Simulation summary

With r2SCAN meta-GGA, we obtain for hexagonal Fe3Hf2Si (P63/mmc, No. 194) an average volume per atom of 14.2 Å^3/atom. Calculations on cubic La2O3 (Ia-3, No. 206) with r2SCAN+rVV10 yield an average volume per atom of 18.2 Å^3/atom. Experiment gives it a volume of 18.62 Å³/atom (diffraction). Calculations on tetragonal TiScO (P4/nmm, No. 129) with r2SCAN meta-GGA yield an average volume per atom of 13.3 Å^3/atom. With r2SCAN+rVV10, we obtain for monoclinic Fe5Ge2 (C2/m, No. 12) an average volume per atom of 12.3 Å^3/atom. With r2SCAN meta-GGA, we obtain for Tc3Sn (Pmmn) an average volume per atom of 15.6 Å^3/atom. With r2SCAN meta-GGA, we obtain for tetragonal CuRhMg4 (I422, No. 97) an average volume per atom of 17.9 Å^3/atom. With r2SCAN+rVV10, we obtain for monoclinic TiPd2Te6 (C2/m, No. 12) an average volume per atom of 27.2 Å^3/atom. Calculations on Zn2Si (Fm-3m) with DFT-LDA yield an average volume per atom of 15.8 Å^3/atom. With r2SCAN meta-GGA, we obtain for orthorhombic Ta2MgO4 (Pnnm, No. 58) an average volume per atom of 11.1 Å^3/atom. Calculations on monoclinic AlNi4Y4 (C2/m, No. 12) with r2SCAN meta-GGA yield an average volume per atom of 19.4 Å^3/atom. With PET-OMAD-S (machine-learned potential), we obtain for rhombohedral LiHSe (R3m, No. 160) an average volume per atom of 14.8 Å^3/atom. With BEEF-vdW, we obtain for BaMgLaTaO6 (F-43m) an average volume per atom of 13.4 Å^3/atom. With HSE06+D3(BJ), we obtain for triclinic H2InBr5 (P1, No. 1) an average volume per atom of 27.9 Å^3/atom. With r2SCAN meta-GGA, we obtain for cubic AlZr7C8 (Fm-3m, No. 225) (spin polarization neglected) an average volume per atom of 12.8 Å^3/atom. Calculations on tetragonal RuCo4Y4CaC5 (P42/m, No. 84) with r2SCAN meta-GGA yield an average volume per atom of 15.7 Å^3/atom. With DFT (PBEsol), we obtain for tetragonal ZnAgMg (I4mm, No. 107) an average volume per atom of 16.5 Å^3/atom. With DFT (PBEsol), we obtain for tetragonal MnCu2GeS4 (I-42m, No. 121) (+2% (001) biaxial strain) an average volume per atom of 18.8 Å^3/atom. Calculations on La2HfCo (Pnma) with r2SCAN meta-GGA yield an average volume per atom of 26.0 Å^3/atom. Calculations on Cs3PrY2Se6 (C2/m) with r2SCAN+rVV10 yield an average volume per atom of 32.9 Å^3/atom. With r2SCAN+rVV10, we obtain for monoclinic CuSr8N2 (C2/m, No. 12) an average volume per atom of 42.4 Å^3/atom. With r2SCAN meta-GGA, we obtain for InGaO2 (P21/m) an average volume per atom of 14.2 Å^3/atom. Calculations on monoclinic HfSc5N5 (C2/m, No. 12) (under 6 GPa) with DFT (PBEsol) yield an average volume per atom of 11.9 Å^3/atom. With PET-OMat-S (machine-learned potential), we obtain for CuTlO2 (R-3m) an average volume per atom of 16.0 Å^3/atom. Calculations on orthorhombic TlLiRb2Te2 (Ibam, No. 72) with r2SCAN+rVV10 yield an average volume per atom of 36.5 Å^3/atom. Calculations on HfMo3Se2Te6 (P3m1) with rev-vdW-DF2 yield an average volume per atom of 25.3 Å^3/atom. Calculations on trigonal Sn2HfS3Se3 (P3m1, No. 156) with r2SCAN+D3(BJ) yield an average volume per atom of 24.3 Å^3/atom. With r2SCAN meta-GGA, we obtain for orthorhombic AlInZnO4 (Cmcm, No. 63) an average volume per atom of 11.5 Å^3/atom. With r2SCAN meta-GGA, we obtain for W2SiP (P4mm) an average volume per atom of 13.9 Å^3/atom. Calculations on rhombohedral SnCaC2O6 (R-3, No. 148) (-1.5% (0001) biaxial strain) with DFT (PBEsol) yield an average volume per atom of 13.0 Å^3/atom. With CHGNet 0.3.0 (machine-learned potential), we obtain for tetragonal Ni4Pt2PdFe (P-4m2, No. 115) (under 12 GPa) an average volume per atom of 12.0 Å^3/atom. Calculations on CuAgZnIn (F-43m) with HSE06 hybrid DFT yield an average volume per atom of 16.6 Å^3/atom. With r2SCAN+rVV10, we obtain for orthorhombic RuGd3O7 (Cmcm, No. 63) an average volume per atom of 12.9 Å^3/atom. Measurements on it find a volume of 13.11 Å³/atom (diffraction).